DFT results

Task: estimate the r²SCAN, harmonic result for Cs<sub>2</sub>W<sub>3</sub>O<sub>12</sub>Te (space group P6<sub>3</sub>, #173) (element: Te).
Answer: minimum optical phonon frequency at q = 0 (r2SCAN, imaginary given as negative) 27 1/cm, highest Γ-point phonon frequency without LO-TO splitting (r2SCAN) 972 1/cm, r2SCAN frequency of the softest cell-doubling mode (imaginary shown as negative) 20 1/cm, r²SCAN minimum phonon frequency (negative if imaginary, otherwise set to 0) 0 1/cm, maximum phonon frequency (r2SCAN) 976 1/cm and average phonon frequency (r2SCAN) 350 1/cm

Task: estimate the DFT-PBEsol result for HfGdH<sub>4</sub> (space group P4/mmm, #123).
Answer: PBEsol E<sub>g</sub> of the non-f bands at the Hubbard-I valence 0.0 eV

Q: What does DFT-r2SCAN give for rock-salt hafnium nitride?
A: The intrinsic resistivity at 300 K is 15.8 μΩ-cm.
In the lab, it shows a resistivity of 33 μΩ cm (rock-salt, bulk, approximate).

Task: estimate the r²SCAN+rVV10 result for BiAgK<sub>2</sub> (space group P6<sub>3</sub>/mmc, #194).
Answer: modulus of rigidity (G) 12 GPa and Young's modulus 30 GPa

Task: estimate the DFT-PBEsol result for MoSnSe<sub>4</sub> (space group I-4, #82).
Answer: calculated VBM–CBM gap 0.00 eV

Task: estimate the DFT-HSE06 result for Na<sub>3</sub>N<sub>6</sub>F (space group P-3m1, #164).
Answer: calculated VBM–CBM gap 5.50 eV

Q: What does DFT-r2SCAN give for ZrTiO<sub>4</sub> (zirconium titanate) (space group Cmm2, #35)?
A: The ρ<sub>calc</sub> is 4.77 g cm⁻³ and the energy above the convex hull of competing phases is 69 meV/atom.
In experiments on ZrTiO4 (orthorhombic, Pbcn), the density is 5.06 g/cm³.

Task: estimate the DFT-r2SCAN result for Li2Zn3O4 (space group P-4m2).
Answer: mean atomic volume 10.6 Å³/atom

Task: estimate the HSE06@PBE result for alpha-KHF2 (space group I4/mcm) (at 8 GPa).
Answer: calculated VBM–CBM gap 10.25 eV

Q: What does DFT-r2SCAN give for Pd<sub>5</sub>SbP (space group P4/mmm, #123)?
A: The mean atomic volume is 15.8 Å³/atom.

Q: What does r²SCAN+rVV10 give for Li<sub>2</sub>NaPH<sub>2</sub> (space group Pmc2<sub>1</sub>, #26)?
A: The energy above the convex hull of competing phases is 36 meV/atom.

Q: What does PET-MAD-S 1.6+D3(BJ) (machine-learned potential) give for a sheet of BiSbSeTe<sub>2</sub> (space group R3m, #160) (1 monolayer)?
A: The cleaving energy is 0.37 J/m^2.

Task: estimate the DFT-r2SCAN result for Nb2GaC MAX phase (space group P63/mmc).
Answer: ρ<sub>calc</sub> 7.69 g cm⁻³, energy above the convex hull of competing phases -16 meV/atom, cohesive energy 6.43 eV/atom and density of states at the Fermi level 0.43 per eV per atom
When it is measured, the density is 7.73 g/cm³ (theoretical density from lattice parameters).

Task: estimate the DFT-PBEsol result for BiHfSrLiO<sub>6</sub> (space group F-43m, #216).
Answer: lowest q = 0 optical phonon frequency ν<sub>opt</sub> (minus sign if imaginary) -210.2 1/cm

Q: What does r²SCAN+rVV10 give for KCaF<sub>3</sub> (potassium calcium fluoride) (space group Pm-3m, #221) (remark: without LO-TO splitting)?
A: The highest optical phonon frequency at Γ is 456 1/cm.

Q: What does DFT-r2SCAN give for CoCuSmCaO<sub>6</sub> (space group Cm, #8) (remark: 4f moments left out)?
A: The net magnetic moment μ is 0.30 μ_B/atom.

Task: estimate the an estimate of Eu²⁺'s light (r²SCAN+U ΔSCF and a learned potential's force constants) result for SrS<sub>2</sub> (strontium disulfide) (space group I4/mcm, #140).
Answer: estimated Eu²⁺ Stokes shift 0.21 eV and estimated Eu²⁺ emission bandwidth at 300 K 177 meV

Task: estimate the PBEsol, quasi-harmonic to first order result for YbAgAs (space group P-62m).
Answer: PBEsol coefficient of linear thermal expansion (CLTE) at 300 K, averaged over the three axes 17.3 ppm/°C, average α<sub>L</sub> (PBEsol, 300–1000 K) 17.8 ppm/°C and average Grüneisen parameter at 300 K (PBEsol) 1.95

Task: estimate the DFT-PBEsol result for Cu<sub>5</sub>Ca (space group P6/mmm, #191) (at the lattice parameters of CaPd<sub>5</sub>).
Answer: basal-plane resistivity due to electron-phonon scattering at 300 K 14.14 μΩ-cm, EPC constant λ 0.380 and electron mean free path at 300 K 9.874 nm

Task: estimate the DFT-PBE result for BeFeTi<sub>2</sub> (space group Fm-3m, #225).
Answer: ρ<sub>calc</sub> 5.15 g cm⁻³, energy above the convex hull of competing phases 62 meV/atom, cohesive energy 5.03 eV/atom and density of states at the Fermi level 0.53 per eV per atom

Q: What does revPBE give for Al<sub>2</sub>CuNi (space group P4/mmm, #123)?
A: The lowest q = 0 optical phonon frequency ν<sub>opt</sub> (minus sign if imaginary) is 136.4 1/cm.

Task: estimate the derived from the RPA on formation and cohesion (on PBEsol's orbitals) result for Nb<sub>2</sub>MgN<sub>4</sub> (space group Cc, #9).
Answer: random-phase approximation (RPA) formation energy E<sub>f</sub> normalized per N atom -1.60 eV

Q: What does r²SCAN+U give for GaFe<sub>4</sub>CoO<sub>8</sub> (space group P2<sub>1</sub>, #4)?
A: The net magnetic moment μ is 0.86 μ_B/atom.

Task: estimate the DFT-PBE result for cubic Na3SbSe4 (space group I-43m) (-1.2% biaxial strain in the (001) plane) (remark: doubtful).
Answer: total (electronic + ionic) dielectric constant 14.2